Simulation summary

In experiments on BaO (Fm-3m), the highest zone-centre phonon is 146 cm⁻¹ (infrared TO mode). With r2SCANh, we obtain for rock-salt BaO (Fm-3m) (remark: without LO-TO splitting) a highest Γ-point phonon frequency of 110 cm⁻¹.
With r²SCAN, we obtain for theta-aluminium fluoride (remark: without LO-TO splitting) a highest Γ-point phonon frequency of 790 cm⁻¹.